[a hybrid's calculation of manganese's light (HSE06 ΔSCF on r2SCAN+U's structure, scaled to measurement)] SnMg2F6 (space group C2/c, No. 15): luminescence energy of divalent manganese = 2.157 eV